Calculated properties

chalcopyrite MgSiN2 | a hybrid's calculation of manganese's light (HSE06 ΔSCF on r2SCAN+U's structure, scaled to measurement) | Eem(Mn²⁺) 1.93 eV
CaZn2F6 [Pbcn, No. 60], ion: Mn2+, site: Zn | a hybrid's calculation of manganese's light (HSE06 ΔSCF on r2SCAN+U's structure, scaled to measurement) | Eem(Mn²⁺) 2.122 eV
Ba2Mg3F10 [C2/m] | a hybrid's calculation of manganese's light (HSE06 ΔSCF on r2SCAN+U's structure, scaled to measurement) | Eem(Mn²⁺) 2.017 eV
Li2ZnSiS4 [I-4, No. 82] | a hybrid's calculation of manganese's light (HSE06 ΔSCF on r2SCAN+U's structure, scaled to measurement) | Eem(Mn²⁺) 1.992 eV
Cs2SrBr4 [Cmce] | a hybrid's calculation of manganese's light (HSE06 ΔSCF on r2SCAN+U's structure, scaled to measurement) | Eem(Mn²⁺) 2.16 eV